Calculated properties

| Crystal | Symmetry | System | Functional | Result | lab value |
|---|---|---|---|---|---|
| hexagonal InPtSc | P-62m, hexagonal | - | r2SCAN | density 10.12 g/cm³; cohesive energy 5.06 eV/atom; states at Fermi level 0.75 per eV per atom | - |
| high quartz (silicon(IV) oxide) | - | (10-10)-plane biaxial strain: +3%, cell clamped out of plane | PBEsol | lowest optical phonon at the zone centre (negative if imaginary) 98.02 cm⁻¹ | - |
| monoclinic Lu2YNa3S6 | C2/m, monoclinic | - | LDA | hole mass (harmonic mean over directions) 0.480 m_e; highest zone-centre vibration of the computed cell 287.3 cm⁻¹; energy of mixing from NaYS2 and NaLuS2 in the R-3m structure 0.962 meV/atom | - |
| tetragonal AgI | P4/nmm | - | r²SCAN+D4 | holes' least distance to the next band, among the states near their edge 0.00 eV; hole mass in the lightest direction 0.72 mₑ; hole mass in the heaviest direction 0.93 mₑ; holes' distance to the next band at their edge 0.00 eV; mean electron mass within the layers 0.25 mₑ | - |
| orthorhombic Ga3S4 | Pnnm, orthorhombic | - | r2SCAN | volume 22 Å³/atom | - |
| orthorhombic nickel monogermanide | - | - | PBE | formation energy -0.3 eV/atom | - |
| trigonal dipotassium hexafluorotitanate (K2TiF6) | P-3m1, trigonal | - | HSE06 | formation energy -3.4 eV/atom | - |
| hexagonal boron nitride (BN) | P-6m2, hexagonal | -4.5% equibiaxial strain in (0001) | LDA | energy relative to the unstrained cell 141.5 meV/atom; mean in-plane stress, positive in tension -66.72 GPa | - |
| InF3 | R-3c | - | PBEsol | elastic constant C33 64.73 GPa; elastic constant C44 37.54 GPa; Poisson's ratio (Hill average) 0.099; longitudinal speed of sound in a polycrystal 3.114 km/s; transverse speed of sound in a polycrystal 2.078 km/s; elastic Debye temperature 274.1 K | - |
| triclinic TaTlI2Cl6 | P-1, triclinic | - | r²SCAN+rVV10 | density 4.70 g/cm³; energy above competing phases 38 meV/atom; cohesive energy 3.39 eV/atom | - |
| orthorhombic WRbSbO6 | Ima2, orthorhombic | - | r2SCAN | magnetic moment 0.0 μB/atom | - |
| CdI2-type platinic oxide | - | free-standing 2D crystal, number of layers: 2 | LDA | cleavage energy 0.2 J/m2 | - |
| tetragonal InZn2CuSe4 | I-42m, tetragonal | - | r2SCAN | volume 24 Å³/atom | - |
| rhombohedral MoLiN2 | R3m, rhombohedral | - | PBEsol | mean linear thermal expansion at 300 K in the full quasi-harmonic approximation by PBEsol 14.7 10⁻⁶/K; share of the other modes' expansion at 300 K that stiffening modes cancel, by PBEsol 0.0 % | - |
| wurtzite gallium monophosphide | P6_3mc, hexagonal | - | PBEsol | lowest optical phonon at the zone centre (negative if imaginary) 74.13 cm⁻¹ | - |
| tetragonal thorium oxide telluride (ThOTe) | P4/nmm, tetragonal | without spin polarization | r²SCAN+rVV10 | volume 22 Å³/atom | ThOTe (P4/nmm): volume = 21.47 Å³/atom (diffraction) |
| ZrCu2P2 | P-3m1 | - | r²SCAN+rVV10 | calculated band gap 0.0 eV | - |
| orthorhombic ditellurium bromide (Te2Br) | Cmmm, orthorhombic | - | rev-vdW-DF2 | formation energy 0.0 eV/atom | Te2Br (phase not stated): formation enthalpy = -48.2 kJ/mol (298 K, e.m.f. of galvanic cells) |
| orthorhombic CuBrCl | Cmc2_1, orthorhombic | - | constrained RPA (on PBEsol's bands without spin) | ratio of the cost of moving an electron between two ions to its orbitals' spread by hopping 2.49; ratio U/W of the frontier d bands by constrained RPA 2.24; repulsion U in the frontier d bands by constrained RPA 2.1 eV | - |
| rhombohedral RuIn6O12 | R-3, rhombohedral | - | r2SCAN | formation energy -1.6 eV/atom | - |
| hexagonal AlNiHf | P-62m, hexagonal | - | PBE | formation energy -0.6 eV/atom | - |
| beta1-trinickel silicide | - | - | PBEsol | volume 10 Å³/atom | - |
| TaWS4 | Pmma | sheet, 1 layer | PBE+D3(BJ) | cleavage energy 0.6 J/m2 | - |
| rhombohedral carborundum (SiC) | R-3m, rhombohedral | - | PBE | density 3.12 g/cm³; cohesive energy 6.33 eV/atom | SiC (phase not stated): density = 3200 kg/m³ (filament), cohesive energy = 6.34 eV per atom |
| tetragonal Rh2AgNi | I4/mmm, tetragonal | - | PBEsol | bulk modulus 212 GPa | - |
| hexagonal ScCsTe2 | P6_3/mmc, hexagonal | gap: own, wavelength: 589, thickness: 500 | r²SCAN+rVV10 | birefringence at 589 nm 0.214 | - |
| rock-salt titanium(IV) carbide | Fm-3m, cubic | -0.8% equibiaxial strain in (001) | PET-OMat-S (machine-learned potential) | energy relative to the unstrained cell 2.327 meV/atom; mean in-plane stress, positive in tension -4.599 GPa | - |
| tetragonal IrV2B2 | P4/mbm, tetragonal | - | r2SCAN | bulk modulus 295 GPa | - |
| roaldite (tetrairon mononitride) | - | - | r2SCAN | largest atomic moment 3.12 μB; magnetisation 2.33 T; size of the spin polarisation at Fermi level 60 %; lead of parallel spins over the best other order 272 meV per magnetic atom | ordered moment = 3 μB (for Fe, corner site), saturation magnetisation = 1.74 T (298 K) |
| KCrCl3 | Cc | - | a study of an altermagnet's splitting in HSE06 (with r²SCAN+U's k-mesh correction) | mean altermagnetic splitting in HSE06 0.076 eV | - |
| tetragonal SnGa8Cs3 | I-4m2, tetragonal | - | r2SCAN | formation energy -0.2 eV/atom | - |
| tetragonal WTaHf2N2 | P4mm, tetragonal | - | PET-OMat-S (machine-learned potential) | lowest optical phonon at the zone centre (negative if imaginary) 68.99 cm⁻¹ | - |